First-principles data

crystal & symmetry & system & functional & result & expt. \\
\hline
LuRu2Si2 & I4/mmm, tetragonal & - & PBEsol & density of states within about 0.2 eV of the Fermi level 0.509 states/eV per atom; shear modulus (Hill average) 78.62 GPa; Young's modulus (Hill average) 204.8 GPa; elastic constant C11 272.9 GPa; elastic constant C12 124.1 GPa; elastic constant C13 125.1 GPa & - \\
TaMoS4 & Pm, monoclinic & - & r2SCAN+rVV10 & formation energy -1.1 eV/atom & - \\
alpha-B & R-3m & - & r2SCAN & lattice constant a 4.900 Å; lattice constant c 12.52 Å; density 2.483 g/cm³; mean distance to the nearest neighbour 1.720 Å & a = 4.908, c = 12.567 Å (α-rhombohedral); B (tetragonal T-192): density 2.36 g/cm³ \\
beryllium silicon nitride (BeSiN2) & P41212, tetragonal & - & r2SCAN & volume 9 Å³/atom & BeSiN2 (Pna21): volume 8.36 Å³/atom (diffraction) \\
Mg2TiSiO6 & R3, rhombohedral & - & PBEsol & formation energy -2.9 eV/atom & - \\
TaNbC2 & P-6m2 & - & PET-OMAD-S (machine-learned potential) & lowest optical phonon at the zone centre (negative if imaginary) 146.5 cm⁻¹ & - \\
La4C2I5 & C2/m, monoclinic & - & r2SCAN+rVV10 & formation energy -1.4 eV/atom & - \\
Cs2P3 & Fmmm, orthorhombic & start: r²SCAN & G₀W₀@r2SCAN & least direct gap by G0W0 from r2SCAN 2.05 eV; excess of the least direct gap over the band gap by G0W0 from r2SCAN 0.00 eV & - \\